With HSE, we obtain for Li₂SnSTe₂ [P3m1, #156] (remark: without LO-TO splitting) a highest optical phonon frequency at Γ of 285 cm^-1. Calculations on CaCuGeO4·H2O [P21/c] with r²SCAN yield a calculated Eg of 1.78 eV. Calculations on Sm4Pd10In21 [C2/m] with r²SCAN yield a cell volume per atom of 21.2 Å^3/atom. Experimentally, it has a volume of 20.70 Å³/atom (diffraction). With r²SCAN+rVV10, we obtain for Tl₂PdI₂Br₄ [C2/m, #12] a principal EFG component Vzz at the Tl site of 5.06 ×10²¹ V/m², a ηQ(Tl) of 0.36, a principal EFG component Vzz at the I site of 70.3 ×10²¹ V/m², a ηQ(I) of 0.08, a magnitude of CQ(I) of 1169 MHz and a highest pure quadrupole resonance frequency of iodine of 350 MHz. With r²SCAN, we obtain for TaWO₆ (tantalum tungsten oxide) [Fm-3m, #225] a DOS at EF with SOC of 0.32 per eV per atom and a cohesive energy including spin-orbit coupling of 6.36 eV/atom. With r²SCAN with HSE06 band edges, we obtain for Sr replacing Ag in AgMnO₄ (silver(I) permanganate) [P2₁/c, #14] (chemical potentials set by the host's decomposition products) a charge-state +1 formation energy (EF at the VB maximum) of -0.68 eV and a charge-state 0 formation energy (EF at the VB maximum) of 0.58 eV. Calculations on Sr₂Ta₂O₇(010)/Se(10-10) with r²SCAN+rVV10 with HSE06 band edges yield a valence-band edge of Sr₂Ta₂O₇ above that of Se of -1.31 eV and a conduction-band edge of Sr₂Ta₂O₇ above that of Se of 1.47 eV. Calculations on Zn₂GeSe₄ [I-42m, #121] with a thermal average over PBEsol's bands (fitted to HSE06's) yield an electron conductivity effective mass (HSE06) of 0.225 mₑ. Calculations on HfNF [P21/c] (temperature: 300) with Boltzmann equation in the hybrid HSE06 yield an average lattice thermal conductivity at 300 K from the Boltzmann transport equation (HSE06) of 4.70 W/mK, a smallest eigenvalue of κ_lat (HSE06, phonon BTE, T = 300 K) of 2.55 W/mK, a κL anisotropy (max/min) at 300 K from the HSE06 phonon BTE of 2.53, a mean ratio of phonon linewidth to phonon frequency at 300 K from the Boltzmann equation with HSE06 force constants of 3.42 % and a coherence (tunnelling) conductivity normalised to total κL at 300 K (HSE06 + BTE) of 10.32 %. With r²SCAN + SOC, we obtain for n-type conduction in CuSc₅S₈ (copper scandium sulfide) [F-43m, #216] (remark: The undoped crystal's own electrons and holes change the coefficient by 10 μV/K or more up to 10¹⁸ per cm³ at 900 K, and the second set's often at heavier doping and lower temperature too. Those values hang on the gap, and on giving electrons and holes the same relaxation time. r2SCAN usually makes a gap too narrow. HSE06 gives these bands a gap of 2.09 eV) a maximum S²σ/τ at 300 K of 13 ×10¹⁰ W/(m K² s), a maximum S²σ/τ at 600 K of 34 ×10¹⁰ W/(m K² s) and a maximum S²σ/τ at 900 K of 54 ×10¹⁰ W/(m K² s). Calculations on the AlO₂H(100)/BaS(100) interface with r²SCAN+rVV10 yield an interfacial work of separation of 0.624 J/m2, a shortest distance across the interface of 2.34 Å and an interface dipole Δ of 0.243 eV. With r²SCAN+rVV10, we obtain for C₆H₉NO₆ [Cc, #9] a pressure derivative of the band gap of -39.9 meV/GPa, a calculated volume deformation potential of the band gap aV of 0.86 eV, a calculated slope of the minimum direct gap vs. ln(V/V0) of 0.63 eV and a bulk modulus B of 21.5 GPa. With HSE, we obtain for LaCuF₆ (lanthanum copper fluoride) [R-3m, #166] a calculated direct gap Eg^dir of 4.01 eV. Calculations on MnTa₂(P₂O₇)₃ [P2₁/c, #14] with r²SCAN+U yield an energy above the hull (EAH) of 0.0 meV atom⁻¹, a density of 3.82 g/cm³ and a formation enthalpy with spin-orbit coupling of -2.636 eV/atom. Calculations on CaO₂(001) with an Y₄C₅(110) overlayer with r²SCAN+rVV10 with HSE06 band edges (remark: this method failed a lab check: a barrier's change between two metals on one substrate) yield a φBn of 3.06 eV and a φBp of 2.05 eV. Calculations on CaPdPt₂O₆ (calcium palladium platinum oxide) [Cmmm, #65] (absolute temperature 300 K) with r²SCAN yield a κL along a of 41 W/mK, a lattice thermal conductivity along the b axis of 33 W/mK and a lattice thermal conductivity along [001] of 60 W/mK. Calculations on V on Hf's site in cubic Hf3N4 [I-43d] with r²SCAN with HSE06 band edges yield a no. of unpaired electrons for defect charge +1 of 0.00, a no. of unpaired electrons for defect charge 0 of 1, a no. of unpaired electrons for defect charge -1 of 2 and a no. of unpaired electrons for defect charge -2 of 3. Calculations on Pt7Ga2Sn [I4/mmm] with PET-MAD-S 1.6 (machine-learned potential) yield an enthalpy of formation of -0.47 eV/atom. Calculations on Sc₃Te₄ (scandium telluride) [I4/mmm, #139] with r²SCAN yield a degree of cancellation of the positive thermal expansivity contribution by negative-γ phonon modes at T = 300 K (r2SCAN meta-GGA) of 0.00 % and an orientationally averaged coefficient of linear thermal expansion αL at 300 K from fully quasiharmonic r²SCAN calculations of 14.4 ×10⁻⁶ K⁻¹. Calculations on Ir7N2 [P-3m1] with r²SCAN+rVV10 yield an enthalpy of formation of 0.28 eV/atom. With SCAN+rVV10, we obtain for Rh substituting for Ti in TiCoSi [P31m] (1 in 9) a density of states N(E) averaged over approximately EF ± 0.4 eV of 0.627 states/eV per atom. Calculations on intermetallic AgInSn₂ [P4/mmm, #123] with r²SCAN yield a density of states N(E) averaged over approximately EF ± 0.2 eV of 0.402 states/eV per atom and a mean Fermi speed of 9.729 10⁵ m/s. With r²SCAN, we obtain for HoReB₄ (holmium rhenium boride) [Pbam, #55] a L* of 72, a CIE a* of -1, a CIE b* of 2 and a CIELAB chroma C* of 2. Calculations on intermetallic Rb₂KHg₃Bi₂ [R-3m, #166] with r²SCAN (remark: doubtful: a label or description may not fit the structure that was computed) yield an average distance from the Hg site to its 2 nearest neighbors of 3.178 Å.